DFT results

At the HSE06 level, a neutral Te vacancy in Ag3Te (space group Pm-3m) (32-atom cell) shows a density of states within about 0.4 eV of the Fermi energy of 0.200 states/eV per atom. According to r2SCAN, La4SnSb (space group C2/c) has an electric field gradient (EFG) V_zz at tin nuclei of 20.4 ×10²¹ V/m², an electric field gradient (EFG) V_zz at antimony nuclei of 8.77 ×10²¹ V/m², a magnitude of e²qQ/h at the Sb site of 115 MHz and a max. NQR freq. (Sb) of 34.0 MHz. According to r2SCAN, K2CoO3 (space group Cmcm) has a bulk modulus of 42 GPa. According to r2SCAN, Zr3Cu4P2 (space group P-62m) has a bulk modulus of 159 GPa. According to HSE06, CuFeS4 (space group P2/m) has a calculated energy gap of 0.00 eV. According to r2SCAN, NbMoNi6 (space group Pmm2) has an energy of the highest-frequency phonon mode of 36 meV. At the PET-OMat-S (machine-learned potential) level, CaMgCo2Si2 (space group P-3m1) (at 6 gigapascals) shows an atomic volume of 15.2 Å^3/atom. At the r2SCAN level, Rh5Zn6Ga (space group Immm) shows a ⟨q_Bader⟩(Rh) of -0.56 e, a ⟨q_Bader⟩(Zn) of 0.41 e and a ⟨q_Bader⟩(Ga) of 0.32 e. According to HSE06, Ac2AlRhO6 (space group Fm-3m) has a calculated energy gap of 3.11 eV. According to HSE06, Au2AgGa (space group I4/mmm) (on the lattice of Pt2AgGa) has a lowest zone-center optical phonon frequency (negative if imaginary) of 87.85 cm-1. At the r²SCAN+rVV10 level, RbTlCdCl6 (space group P312) shows an E_above_hull of 16 meV atom⁻¹, an atomization energy per atom of 2.80 eV per atom, a density of 3.64 g/cm3 and a formation energy with SOC of -1.413 eV per atom. At the r2SCAN level, Ba8Ag2AuN (space group P2/m) shows a magnetization of 0.013 T and a spin polarization of the density of states at the Fermi level of 18 %. According to r²SCAN+U, Ba3YFe2O9 (space group P3m1) (remark: without LO-TO splitting) has a top zone-centre optical mode of 771 cm-1. At the HSE06 level, a calcium vacancy defect in two-layer pseudowollastonite (CaSiO3) (on the 4c site with fractional coordinates (0.25, 0.25, 0)) shows an acceptor level (0/-) above E_v of 1.16 eV, an acceptor level (0/-) below E_c of 5.38 eV, a double acceptor level (-/2-) above E_v of 1.28 eV and a double acceptor level (-/2-) below E_c of 5.26 eV. At the HSE06, corrected for spin-orbit coupling level, Pb5S2I6 (space group C2/m) shows a calculated minimum direct band gap of 2.10 eV. In the lab, Pb5S2I6 (C2/m) shows a band gap of 1.73 eV (diffuse reflectance). According to r²SCAN with HSE06 band edges, chromium substituting for aluminum in monoclinic SrAl2O4 (2a site (0.22, 0.32, 0.71), most favorable growth conditions for the defect) has an E_form at the VBM (q = +3) of -3.33 eV, an E_form at the VBM (q = +2) of -3.17 eV, an E_form at the VBM (q = +1) of -1.84 eV, an E_form at the VBM (q = 0) of 1.86 eV, an E_form at the VBM (q = -1) of 6.84 eV and an E_form at the VBM (q = -2) of 12.88 eV. According to r²SCAN+rVV10, TlIn2AcBr6 (space group R3) has an E_above_hull of 104 meV atom⁻¹, an atomization energy per atom of 3.39 eV per atom, a density of 5.26 g/cm3 and a formation energy with SOC of -1.325 eV per atom. At the PET-OMAD-S (machine-learned potential) level, B3 TiN (remark: without LO-TO splitting) shows a top zone-centre optical mode of 555 cm-1. At the r²SCAN+rVV10 with HSE06 band edges level, a phosphorus vacancy defect in CuP2Se (space group Pbca) (on the 8c site with fractional coordinates (0.2, 0.52, 1.0)) (remark: further charges may be stable) shows a ZPL (h⁺ capture at q = -2) of 1.19 eV, a structural relaxation energy after a defect of charge -2 captures a hole of 0.30 eV, a mean phonon energy ħω for hole capture at q = -2 of 11 meV, a HR factor S, lower limit (h⁺ capture, charge state -2) of 26.7, a classical activation barrier to radiationless hole capture at a centre of charge -2 of 0.64 eV and an emission maximum assuming radiative hole capture by a center of charge -2 of 0.88 eV. According to GFN1-xTB (tight binding), Ga4NP3 (space group Pmm2) has a lowest zone-center optical phonon frequency (negative if imaginary) of 80.76 cm-1. According to r2SCAN, Nb2FeB2 (space group Immm) has an electric field gradient (EFG) V_zz at niobium nuclei of -2.24 ×10²¹ V/m², a η_Q(Nb) of 0.92, a magnitude of e²qQ/h at the Nb site of 17.3 MHz, a max. NQR freq. (Nb) of 2.68 MHz, an electric field gradient (EFG) V_zz at iron nuclei of -4.19 ×10²¹ V/m² and a η_Q(Fe) of 0.68. At the r2SCAN level, VCo3 (space group Pm-3m) (at 600 K) shows a third-order force as a percentage of the second-order force for classical thermal displacements of 20, a percentage share of four-phonon interactions in the scattering of heat-conducting phonons of 31 and a percentage of lattice thermal conductivity from wave-like tunnelling of 1. According to r2SCAN, Pt8CrO4(SO4)7 (space group P-4) has an atomic volume of 13.9 Å^3/atom. At the PBEsol level, MgCd2Hg2Se5 (space group I-4m2) shows a bulk modulus of 51 GPa.